| Element | First ionization energy (eV) |
|---|---|
| helium | 24.59 |
| cobalt | 7.88 |